## Li2CdGeSe2Te2 (space group Fmm2)
DFT-PBEsol results
theoretical lowest direct bandgap: 0.517 eV

## tetragonal PbGeO4 (space group I-4m2)
hybrid DFT (HSE06) results
theoretical lowest direct bandgap: 1.910 eV

## rhombohedral CoIr3Sb4Se4 (space group R3), in the unit cell of CoIr3Sb4Te4
DFT (r2SCAN) results
theoretical lowest direct bandgap: 1.275 eV

## KYSe2 (space group P-3m1)
WC results
theoretical lowest direct bandgap: 2.439 eV

## tetragonal RbBrF (space group I4/mmm), in the unit cell of RbClF
hybrid DFT (HSE06) results
theoretical lowest direct bandgap: 3.979 eV
harmonic mean of the directional hole effective masses: 2.037 m_0

## orthorhombic C2Cl4N3P (space group Cmcm), -3% [001] uniaxial strain, lateral dimensions fixed
DD-r2SCANH results
theoretical lowest direct bandgap: 6.855 eV

## rhombohedral CdZn4Se5 (space group R3m)
hybrid DFT (HSE06) results
theoretical lowest direct bandgap: 1.940 eV
experimental value: Cd0.2Zn0.8Se (alloy, zincblende, F-43m): band gap = 2.37 eV (film, 300 K, spectroscopic ellipsometry)

## rhombohedral SnPb4Se5 (space group R-3m), +1.2% uniaxial deformation along [1-100]
hybrid DFT (HSE06) results
theoretical lowest direct bandgap: 0.582 eV

## rhombohedral BaB2GeO6 (space group R-3)
hybrid DFT (HSE06) results
theoretical lowest direct bandgap: 6.410 eV

## delafossite YCuO2 (space group R-3m), +1% isotropic strain within the (11-20) plane
WC results
theoretical lowest direct bandgap: 2.727 eV

## rhombohedral CsI3 (space group R-3m)
DFT (LDA) results
theoretical lowest direct bandgap: 2.099 eV
experimental value: CsI3 (Pnma): band gap = 1.79 eV (single crystal)

## CsZnBiF6 (space group P312), -1.5% biaxial strain in the (10-10) plane, other dimensions held
GW (G0W0@HSE06) results
theoretical lowest direct bandgap: 8.168 eV

## orthorhombic In2Al3As4Sb (space group Imm2)
DD-r2SCANH results
theoretical lowest direct bandgap: 1.501 eV

## rhombohedral CdZnSn2O6 (space group R3), in the unit cell of CoZnSn2O6
r2SCAN+rVV10 results
theoretical lowest direct bandgap: 2.329 eV

## rhombohedral Ge3Si11 (space group R3m), +1.6% uniaxial deformation along [1-100]
hybrid DFT (HSE06) results
theoretical lowest direct bandgap: 1.748 eV
ΔE vs. the undeformed cell: 2.739 meV per atom
uniaxial stress (tension positive): 2.655 GPa

## delafossite LaCuO2 (space group R-3m), +2% uniaxial strain along [11-20]
hybrid DFT (HSE06) results
theoretical lowest direct bandgap: 3.925 eV
ΔE vs. the undeformed cell: 2.772 meV per atom
uniaxial stress (tension positive): 2.446 GPa

## elpasolite Cs2KGaF6
hybrid DFT (HSE06) results
theoretical lowest direct bandgap: 8.489 eV

## monoclinic CaZnTeO5 (space group C2/c)
hybrid DFT (HSE06) results
theoretical lowest direct bandgap: 3.866 eV

## tetragonal Mg2CdZnO4 (space group P-4m2)
evGW0@r2SCAN results
theoretical lowest direct bandgap: 3.430 eV

## monoclinic CsRbOsO2F4 (space group Cm), +3% isotropic strain within the (001) plane
SOGGA11 results
theoretical lowest direct bandgap: 1.462 eV

## triclinic C10H6Te2 (space group P-1), -2.4% isotropic strain within the (001) plane
rVV10 results
theoretical lowest direct bandgap: 1.856 eV

## monoclinic Cu2ZnGeTe3S (space group Cm)
sX-LDA results
theoretical lowest direct bandgap: 0.510 eV

## monoclinic K2PbCd2Te4 (space group C2/m), +2% [100] uniaxial strain, lateral dimensions fixed
hybrid DFT (HSE06) results
theoretical lowest direct bandgap: 1.873 eV
ΔE vs. the undeformed cell: 1.511 meV per atom
uniaxial stress (tension positive): 0.748 GPa

## rhombohedral CS14 (space group R-3m), under 6 GPa
HSE06+D3(BJ) results
theoretical lowest direct bandgap: 3.061 eV
harmonic mean of the directional hole effective masses: 1.372 m_0

## triclinic C3S8 (space group P-1), under 2 GPa
HISS results
theoretical lowest direct bandgap: 2.849 eV

## Cu2CdGeS4 (space group I-4), on the lattice of Cu2ZnGeS4
hybrid DFT (HSE06) results
theoretical lowest direct bandgap: 1.970 eV
experimental value: unstrained Cu2CdGeS4 (orthorhombic wurtzite-like, Pmn21): band gap = 2.05 eV (quoted from earlier experiment)

## orthorhombic ZrSSe (space group Pnma)
hybrid DFT (HSE06) results
theoretical lowest direct bandgap: 1.581 eV

## monoclinic BaSiP2O8 (space group C2/m)
AK13 results
theoretical lowest direct bandgap: 7.703 eV

## Cu3AgCl4 (space group I-42m), +1.6% biaxial strain in the (001) plane, other dimensions held
HSEsol results
theoretical lowest direct bandgap: 2.075 eV
ΔE vs. the undeformed cell: 3.337 meV per atom
average in-plane normal stress (+ tensile, − compressive): 1.564 GPa

## trigonal NaLi2AcP2 (space group P-3m1), -1.5% isotropic strain within the (0001) plane
hybrid DFT (HSE06) results
theoretical lowest direct bandgap: 1.774 eV

## rhombohedral Zn5S3Se2 (space group R3m)
DFT (r2SCAN) results
theoretical lowest direct bandgap: 2.035 eV

## rutile MgF2, -2% isotropic strain within the (001) plane
r2SCAN+D3(BJ) results
theoretical lowest direct bandgap: 8.320 eV
experimental value: unstrained MgF2 (P42/mnm): band gap = 12.2 eV